{"formula": "SnSi5", "sg": "Imm2", "case": "under 2 GPa pressure", "xc": "LDA", "calculated E_gap [eV]": 0.15}
{"formula": "SbAl2P2As", "sg": "P3m1", "xc": "PET-MAD-S 1.6 (machine-learned potential)", "min. optical phonon freq. at Γ (imag. as negative) [cm⁻¹]": 51.35}
{"formula": "silver tantalate", "sg": "R-3c", "xc": "r²SCAN", "magnetic moment [μB per atom]": 0.00}
{"formula": "Ti2NiRuBe4", "sg": "P4/mmm", "xc": "GGA-PBE", "formation energy from the elements [eV/atom]": -0.31}
{"formula": "W4Se7Te", "sg": "Pm", "case": "+1.6% biaxial strain in the (001) plane", "xc": "PBE+D3(BJ)", "strain-induced change in total energy [meV atom⁻¹]": 6.826, "⟨σ_∥⟩ (tension positive) [GPa]": 3.322}
{"formula": "Al3NAs2", "sg": "I-4m2", "xc": "PET-OMAD-S (machine-learned potential)", "c44 [GPa]": 58.85, "Poisson's ratio (Hill)": 0.283, "theoretical Vickers hardness (H_v, empirical model) [GPa]": 7.019, "longitudinal sound speed in the polycrystalline material [km s⁻¹]": 6.339, "isotropic aggregate V_S [km s⁻¹]": 3.489, "θ_D^el [K]": 443.9}
{"formula": "zinc-blende ZnS", "sg": "F-43m", "xc": "r²SCAN", "calculated lowest direct bandgap [eV]": 2.712, "experimental value": "band gap = 3.8 eV (sphalerite, p-type)"}
{"formula": "TaReMoP3", "sg": "P-6", "xc": "r²SCAN", "density of states N(E) averaged over approximately E_F ± 0.2 eV [states/eV per atom]": 0.333}
{"formula": "Mg5Zn3S4Se4", "sg": "Cm", "xc": "r²SCAN", "hole effective mass m_h* harmonically averaged over directions [m_0]": 0.588}
{"formula": "MgAl2S4", "sg": "I-4", "xc": "r2SCAN+rVV10", "maximum zone-center phonon frequency without the nonanalytic correction [cm⁻¹]": 451, "wavenumber of the most intense Raman band in the 120–400 cm⁻¹ region [cm⁻¹]": 216, "Raman scattering efficiency of the strongest peak in the 120–400 cm⁻¹ range [10⁻⁹ per cm and steradian]": 449.0, "total Raman efficiency S_tot in the 120–400 cm⁻¹ window without LO lines [10⁻⁹ per cm and steradian]": 608.4, "fraction of the full spectrum's integrated Raman intensity due to the strongest line from 120 to 400 cm⁻¹ [%]": 71}
{"formula": "GaAl2PN2", "sg": "Cm", "xc": "GGA-PBE", "formation energy from the elements [eV/atom]": -0.68}
{"formula": "NaCl-type tin antimonide", "xc": "GGA-PBE", "bulk modulus B [GPa]": 52}
{"formula": "Na2MnCl4", "sg": "Pbam", "case": "double counting: following, kelvin: 600", "xc": "PBEsol+DMFT at 600 K, paramagnetic", "paramagnetic DFT+DMFT gap [eV]": 5.2, "largest long-time local moment (z component, paramagnetic DMFT) [μ_B]": 4.9, "largest DMFT instantaneous on-site magnetic moment (z component) [μ_B]": 4.88}
{"formula": "tetragonal zirconia", "case": "ε_biax = +3% in the (001) plane", "xc": "PET-OMat-S (machine-learned potential)", "strain-induced change in total energy [meV atom⁻¹]": 32.14, "⟨σ_∥⟩ (tension positive) [GPa]": 14.09}
{"formula": "double perovskite barium indium tantalate", "xc": "r²SCAN", "density [g/cm³]": 7.73, "formation energy with respect to competing phases [meV atom⁻¹]": -87, "cohesive energy [eV/atom]": 6.13}
{"formula": "Na4Mg5Se5Cl4", "sg": "I4/mmm", "xc": "r²SCAN", "remark": "without LO-TO splitting", "highest-frequency Γ mode without LO–TO splitting [cm⁻¹]": 292}
{"formula": "Ta3WNi4", "sg": "P4/mmm", "xc": "r²SCAN", "magnetic moment [μB per atom]": 0.00}
{"formula": "YbIF", "sg": "P4/nmm", "xc": "GGA-PBE", "volume [Å^3/atom]": 27.6}
{"formula": "B2 YZn", "sg": "Pm-3m", "case": "under biaxial strain of +2% in the (001) plane, other dimensions fixed", "xc": "r²SCAN", "basal-plane ρ_e-ph at 300 K [micro-ohm cm]": 36.71, "phonon-limited electrical resistivity ρ_c at 300 K [micro-ohm cm]": 42.93, "λ_ep": 0.533, "mean free path of electrons at 300 K [nm]": 3.242, "experimental value": "unstrained YZn (β' (ordered beta-brass type), Pm-3m): resistivity = 30 μΩ cm (single crystal, 298 K, approximate value)"}
{"formula": "RbBiFe2O5", "sg": "Pbcn", "xc": "r2SCAN+rVV10", "formation energy from the elements [eV/atom]": -1.68}
{"formula": "YGaN2", "sg": "P-4m2", "case": "+0.75% biaxial strain in the (110) plane", "xc": "HSE06@PBE", "calculated lowest direct bandgap [eV]": 2.935}
{"formula": "antifluorite Li2Te", "sg": "Fm-3m", "case": "at 3 GPa", "xc": "GGA-PBEsol", "volume [Å^3/atom]": 20.4, "experimental value": "Li2Te (Fm-3m) at ambient pressure: volume = 22.93 Å³/atom (diffraction)"}
{"formula": "In2GaAs3", "sg": "I-4m2", "xc": "HSE06+D3(BJ)", "calculated lowest direct bandgap [eV]": 0.318}
{"formula": "HOF", "sg": "P212121", "case": "element: O", "xc": "BSE on r2SCAN", "BSE core-exciton binding energy of the first O K-edge peak [eV]": 8.7, "linear dichroism at the O 1s absorption edge [Mb]": 19.513}